Simulation summary

FeB-type MnB was studied in SevenNet-0 (machine-learned potential), where its mean atomic volume equals 8.3 Å^3/atom. Measurements on it find a volume of 8.59 Å³/atom (300 K, diffraction). Within r²SCAN, TaV3Co4Ge4 (Pm, monoclinic) is found to have an average Ta-site bond length (15 nearest neighbors) of 2.846 Å. La2Au (R-3m, rhombohedral) was studied in GGA-PBEsol, where its E_f equals -0.36 eV atom⁻¹. Within GGA-PBEsol, β-CeZnPO (-0.75% biaxial strain in the (10-10) plane) is found to have a mean atomic volume of 16.8 Å^3/atom. Within r²SCAN, CaAu5 (F-43m, cubic) is found to have an imaginary part of the dielectric constant due to interband transitions at 0.5 eV of 89, an imaginary part of the dielectric constant due to interband transitions at 0.75 eV of 28, an imaginary part of the dielectric constant due to interband transitions at 1 eV of 22, an imaginary part of the dielectric constant due to interband transitions at 1.25 eV of 24, an imaginary part of the dielectric constant due to interband transitions at 1.5 eV of 39 and an imaginary part of the dielectric constant due to interband transitions at 2 eV of 16. Ti11Au4Zn9 (Cmmm, orthorhombic) was studied in r²SCAN, where its average Bader charge of Ti equals 1.14 e, its average Bader charge of Au equals -1.39 e and its average Bader charge of Zn equals -0.78 e. Within r2SCAN+rVV10, amorphous Zr0.73Hf0.27O0.82N0.79 (remark: a learned potential made the glass) is found to have a vibrational specific heat (harmonic, T = 500 K) of 0.418 J g⁻¹ K⁻¹ and a vibrational specific heat (harmonic, T = 600 K) of 0.432 J g⁻¹ K⁻¹. Mo2TeS3 (P3m1) was studied in r2SCAN+rVV10 and r2SCAN, where its C11 equals 205 GPa, its C12 equals 50.1 GPa, its C13 equals 11.3 GPa, its C33 equals 50.7 GPa, its C44 equals 16.1 GPa and its C14 equals 0.0 GPa. Sr2Mg5Al5 (Pmmm, orthorhombic) was studied in r²SCAN, where its absorption cross section per particle volume (C_abs/V) for a small sphere immersed in water, 400 to 700 nm equals 12 μm²/μm³ and its absorption cross section per particle volume (C_abs/V) for a small sphere immersed in water, 700 to 1350 nm equals 4.5 μm²/μm³. Within r2SCAN+U, CrHPO3·2H2O (P212121, orthorhombic) is found to have a shear modulus μ of 17.2 GPa, a Young modulus of 46.1 GPa, a Poisson's ratio (μ) of 0.34, a calculated density of 2.40 g/cc, a bulk modulus of 46.9 GPa and a universal anisotropy index A^U of 0.84. TiRuGa (I4mm, tetragonal) was studied in r²SCAN, where its dNN(Ti–Ru) equals 2.63 Å and its dNN(Ru–Ga) equals 2.66 Å. Within r²SCAN, Zn3Ga2(SeO3)6 (P21/c, monoclinic) is found to have an E_hull of 0.0 meV atom⁻¹, a cohesive energy Ec of 3.86 eV atom⁻¹ and a calculated density of 4.67 g/cc. CuZnPtO4 (Imma, orthorhombic) (at 300 K) was studied in r²SCAN, where its cubic-to-harmonic force ratio in percent at classical thermal displacements equals 15, its percentage share of four-phonon interactions in the scattering of heat-conducting phonons equals 5 and its wave-like tunneling share of κL in percent equals 1. N-type carriers in Ca2SnO4 (Pbam, orthorhombic) was studied in r2SCAN+SOC, where its (PF/τ)_max (300 K) equals 2.6 ×10¹⁰ W/(m K² s), its (PF/τ)_max (600 K) equals 7.3 ×10¹⁰ W/(m K² s) and its (PF/τ)_max (900 K) equals 13 ×10¹⁰ W/(m K² s). Within PBEsol+DMFT, a substitutional Ni impurity at the Ge site (NiGe) in chalcopyrite MgGeP2 (1 in 8) is found to have a maximum long-time d-shell magnetic moment in the paramagnetic phase of 0.156 Bohr magnetons and a maximum short-time (τ = 0) d-shell moment of 0.931 Bohr magnetons. Within r2SCAN+SOC, Zn substituting for Al (site 1 of 3) in InAl5 (P4/mmm) (1 in 20) (remark: doubtful: the k-mesh, or the interpolation on it, may be too coarse) is found to have a density of states N(E) averaged over approximately EF ± 0.4 eV of 0.364 states/eV per atom. Mg2AgGa3 (Fmmm) was studied in r²SCAN, where its mean atoms-in-molecules (AIM) basin volume for Mg equals 6.6 Å^3, its mean atoms-in-molecules (AIM) basin volume for Ag equals 26.1 Å^3 and its mean atoms-in-molecules (AIM) basin volume for Ga equals 23.2 Å^3. hexagonal La2O2S (P-3m1, trigonal) (at 600 K) was studied in r²SCAN, where its 50% thermal conductivity accumulation frequency at 100 nm grain size equals 76 cm-1 and its 90% thermal conductivity accumulation frequency at 100 nm grain size equals 153 cm-1. β-CdUO4 was studied in r²SCAN, where its static dielectric constant equals 14.1. cinnabar CdTe (P3121, trigonal) was studied in an independent-particle absorption spectrum (r2SCAN, shifted to HSE06+D3's gap), where its calculated absorption onset offset E_onset − Eg equals 0.39 eV. Within HSE06+D3(BJ), AsFCl2 (Cm, monoclinic) (at 3 GPa) is found to have a frequency of the lowest Γ-point optical mode (negative values denote imaginary frequencies) of 85.70 cm-1. Within r2SCAN+rVV10, RaInP (Pnma, orthorhombic) is found to have a mean atomic volume of 31.7 Å^3/atom. Within r²SCAN, the (103) surface of ScNiCuSi2 (I-4m2) (ending in Ni over Si) is found to have a vacuum work function of 4.55 eV. The (001) surface plane of Fe3B4 (Immm, orthorhombic) (top layer Fe, then B) was studied in r²SCAN, where its isotropic part of the surface stress tensor (positive for tension) equals 2.5 N/m. An interstitial H atom (H_i) in Sn2O3 (R-3, rhombohedral) (in the growth that favours it most) was studied in r2SCAN+rVV10 with HSE06 band edges, where its defect formation energy E^f for a mid-gap Fermi level equals 1.58 eV. Within r²SCAN, Zr2Co3RhIn2 (Pn-3m, cubic) is found to have an E_f of -0.44 eV atom⁻¹. Cs2K3H5 (C2/m) was studied in HSE06, where its calculated bandgap energy equals 3.90 eV. Within r2SCAN+rVV10, Sr3Ga2Sb4 (C2/c, monoclinic) (at 300 K) is found to have a lattice component of thermal conductivity (κl) of 1.3 W/mK, a phonon thermal conductivity of the isotopically pure crystal of 1.3 W/mK, a lattice thermal conductivity κL for 100 nm grains of 0.98 W/mK, a thermal diffusivity α (lattice only) of 1.0 mm²/s, an isochoric heat capacity Cv of 1.25 MJ/(m³ K) and a heat-capacity-weighted anharmonic linewidth-to-frequency ratio in percent of 1.9. Within PBEsol+SOC, PtSi (I4/mcm, tetragonal) is found to have an electron–phonon coupling constant λ of 0.19, a relative contribution of the three lowest phonon branches to λ of 36 %, a superconducting critical temperature Tc of 0.00 K, an anisotropic superconducting transition temperature of 0.00 K, a γ (with electron-phonon mass enhancement) of 0.87 mJ/(K² mol of formula units) and a spin-summed density of states at the Fermi energy of 0.16 per eV per atom. Experimentally, PtSi (B31, Pnma) has a superconducting temperature of 0.88 K. Within r2SCAN+rVV10, MgCrSb (P4/nmm, tetragonal) is found to have a net magnetization of 0.00 μB per atom. La2RhGa10 (I4/mmm) was studied in r²SCAN, where its average Bader charge of La equals 1.45 e, its average Bader charge of Rh equals -1.06 e and its average Bader charge of Ga equals -0.19 e. Within a learned potential, Reuss's bound at 300 K, on a structure that the potential relaxed and DFT didn't, ordered K0.75Na2.25Bi (Pm-3m, cubic) is found to have a MLIP-predicted bulk modulus (Reuss average) at 300 K of 16.7 GPa.